DFT results

Formula, Space group, System, Functional, Result, observed
Ba4HfIr3O12, "R-3m, no. 166", -, DFT-r2SCAN, calculated E_gap with SO coupling 0.00 eV, -
BeSe0.754Te0.246, "F-43m, no. 216", statistically disordered mixed crystal, DFT-HSE06, calculated E_gap with SO coupling 2.88 eV; calculated band-gap bowing 1.22 eV; Eg bowing b including spin-orbit effects 1.28 eV, -
Pd6SiSb2, P-62m, -, DFT-r2SCAN, calculated E_gap with SO coupling 0.00 eV, -
FeRuIr4, Pmmm, -, DFT-r2SCAN, calculated E_gap with SO coupling 0.00 eV, -
Ba2AsTe4, "P2_1/m, no. 11", -, r2SCAN+rVV10, calculated E_gap with SO coupling 0.00 eV, -
MgAg7Zn2Sb2, "Cmmm, no. 65", -, DFT-r2SCAN, calculated E_gap with SO coupling 0.00 eV, -
K2Cu3US5, Cmcm, -, DFT-r2SCAN, calculated E_gap with SO coupling 0.00 eV, -
ordered Hf0.25Zr0.75Mo2, "R3m, no. 160", -, DFT-r2SCAN, calculated E_gap with SO coupling 0.00 eV, -
Ba0.255Pb0.745S, "Fm-3m, no. 225", statistically disordered mixed crystal, DFT-HSE06, calculated E_gap with SO coupling 1.47 eV; calculated band-gap bowing 3.35 eV, -
Y2Ni3PtAs4, "P-4m2, no. 115", -, DFT-HSE06, calculated E_gap with SO coupling 0.00 eV, -
LaAuIn2, Cmcm, -, DFT-r2SCAN, calculated E_gap with SO coupling 0.00 eV, -
PdTe2 (palladium ditelluride), "P-3m1, no. 164", -, r2SCAN+rVV10, calculated E_gap with SO coupling 0.00 eV, "band gap = 0 eV (a metal, no gap)"
LaSc0.5Lu0.5O3, "Pnma, no. 62", statistically disordered mixed crystal, DFT-HSE06, calculated E_gap with SO coupling 5.73 eV; calculated band-gap bowing 0.60 eV; Eg bowing b including spin-orbit effects 1.08 eV, -
Pt2AgIn4, "R-3m, no. 166", -, DFT-r2SCAN, calculated E_gap with SO coupling 0.00 eV, -
Ca2CuAu3Sn4, "P-4m2, no. 115", -, DFT-r2SCAN, calculated E_gap with SO coupling 0.00 eV, -
La6Pt13Ga4, "Im-3m, no. 229", -, DFT-r2SCAN, calculated E_gap with SO coupling 0.00 eV, -